First-principles data

| Crystal | Space group | System | Functional | Remark | Result | expt. |
|---|---|---|---|---|---|---|
| RbOsO4 | I41/a | - | r2SCAN shifted to the HSE06 gap | - | theoretical E_onset − Eg 0.14 eV; direct absorption onset at α = 10 μm⁻¹ 2.52 eV; linear absorption coefficient (direct transitions, 589 nm) 0.030 per μm; ideal PCE at 0.5 μm absorber thickness (direct transitions only) 8.0 % | - |
| monoclinic MnAs2O7 | P2_1, monoclinic | - | r2SCAN+U | Some of its fitted couplings may be false, so none of these values can be relied on | mean Mn spin moment together with the spin it induces in its surroundings 3 Bohr magnetons | - |
| rhombohedral ordered W0.5Mo0.5F3 | R-3, rhombohedral | at 300 K | r2SCAN+U | - | κL,a 5.7 W m⁻¹ K⁻¹; lattice thermal conductivity along [010] 5.7 W m⁻¹ K⁻¹; κL along c 8.9 W m⁻¹ K⁻¹ | - |
| orthorhombic V2WCr | Immm, orthorhombic | - | DFT (r2SCAN) | - | 400–700 nm absorption cross section per volume of a sphere in water in the small-particle limit 9.7 μm²/μm³; 700–1350 nm absorption cross section per volume of a sphere in water in the small-particle limit 4.4 μm²/μm³ | - |
| monoclinic Li8Mn3Sn4O15 | C2/m, monoclinic | - | r2SCAN+U | - | theoretical band gap 2.16 eV | - |
| orthorhombic BaSrSn2Sb | Imm2, orthorhombic | - | r2SCAN+rVV10 | - | average imaginary part of the interband relative permittivity (800–2500 nm) 9.9 | - |
| trigonal CsTlMoBr6 | P-31c, trigonal | - | r2SCAN+U+rVV10 | - | distance between the nearest molybdenum and bromine atoms 2.61 Å; distance between the nearest thallium and bromine atoms 2.98 Å; distance between the nearest cesium and bromine atoms 3.55 Å | - |
| rhombohedral Li4AgCl5 | R-3m, rhombohedral | - | hybrid DFT (HSE06) | - | volume 17.9 Å³/atom | - |
| CaF2-type NiSi2 | - | -0.75% biaxial strain in the (110) plane | HISS | - | volume 12.7 Å³/atom | unstrained NiSi2 (Fm-3m): volume 13.17 Å³/atom (diffraction) |
| orthorhombic Y3Cu11 | Immm, orthorhombic | - | DFT (r2SCAN) | - | product of resistivity and electron mean free path along the least favourable axis 20.0 ×10⁻¹⁶ Ω m² | - |
| tetragonal Al4La | I4/mmm, tetragonal | on the lattice of Mg4La | DFT (r2SCAN) | - | density of states N(E) averaged over approximately EF ± 0.2 eV 0.582 states/eV per atom; Drude plasma energy ħω_p averaged over directions 5.260 eV; ρ0λ averaged over transport directions 13.23 10⁻¹⁶ Ω m²; ρ0λ within the basal plane 15.60 10⁻¹⁶ Ω m²; ρλ product along [001] 10.14 10⁻¹⁶ Ω m² | - |
| monoclinic FeAlO(PO4) | P2_1/c, monoclinic | at 300 K | r2SCAN+U | - | grain-interior phonon thermal conductivity parallel to a at 100 nm grain size 3.5 W m⁻¹ K⁻¹; b-axis κph within one 100 nm crystallite 4.0 W m⁻¹ K⁻¹; lattice contribution to the thermal conductivity along c within one grain of size 100 nm 4.0 W m⁻¹ K⁻¹ | - |
| cubic Na2WO4 | - | - | DFT (r2SCAN) | - | static dielectric constant 5.6 | static permittivity 5.7 (ceramic, microwave frequency, cold sintered, optimised sintering and heat treatment) |
| rhombohedral YbPuRu2 | R-3m, rhombohedral | - | DFT (r2SCAN) | - | principal EFG component Vzz at the Ru site 14.2 ×10²¹ V/m²; (Vxx − Vyy)/Vzz at the Ru site 0.00; absolute value of eQV_zz/h at the ruthenium nucleus 158 MHz; highest NQR transition frequency for Ru 47.4 MHz | - |
| orthorhombic Cs2HfO3 | Cmcm, orthorhombic | - | hybrid DFT (HSE06) | - | magnetic moment 0.00 Bohr magnetons per atom | - |
| CoAl2O4 | Fd-3m | - | GW (G0W0 from r2SCAN) | - | theoretical band gap 5.03 eV | CoAl2O4 (Fd-3m): band gap 3.9 eV (powder, nanostructure, diffuse reflectance) |
| tetragonal IrNiIn4 | P4/mmm, tetragonal | - | DFT-PBEsol | without LO-TO splitting | highest optical phonon frequency at Γ 184 cm⁻¹ | - |
| rhombohedral Ca2Ni3As | R-3m, rhombohedral | - | MS2 | doubtful: it includes the strain energy of another functional's geometry | ΔEf -0.31 eV/atom | - |
| orthorhombic C3H7NS | P2_12_12_1, orthorhombic | - | r2SCAN+rVV10 | - | B/G ratio 2.55; vl 3.59 km s⁻¹; sound velocity vT (shear mode) 1.82 km s⁻¹; mean sound velocity vm 2.04 km s⁻¹; ΘD 286 K; minimal lattice thermal conductivity (k_min) 0.89 W m⁻¹ K⁻¹ | - |
| L12 ScAl3 | - | spin-orbit: if heavy | phonons alone in r2SCAN, at 300 K | - | resistivity due to electron-phonon scattering at 300 K 6.24 μΩ cm; electronic mean free path ℓ at T = 300 K from r²SCAN, with any spin–orbit coupling correction included 22.6 nm | - |
| monoclinic BiAsO4 | P2_1/m, monoclinic | - | r2SCAN+rVV10 | - | theoretical band gap 4.03 eV | - |
| triclinic C18H20B2F6MnN12Sb | P-1, triclinic | antimony-121 Mössbauer spectra | r2SCAN+rVV10 | - | δIS (Sb, rel. to InSb) 9.91 mm/s; electric quadrupole interaction parameter eQV_zz for antimony -0.19 mm/s; principal EFG component Vzz at the Sb site 0.44 ×10²¹ V/m²; (Vxx − Vyy)/Vzz at the Sb site 0.93 | - |
| LaRhSi | P213 | - | DFT (r2SCAN) | - | mean Bader charge on lanthanum atoms 1.52 e; mean Bader charge on rhodium atoms -1.71 e; mean Bader charge on silicon atoms 0.19 e | - |
| tetragonal Zr2Ti3VC6 | P4/mmm, tetragonal | tantalum substitutional on titanium (Ta_{Ti}) (site 2 of 2), 1 in 12 | mBEEF | doubtful: it includes the strain energy of another functional's geometry | substitutional energy 0.11 eV | - |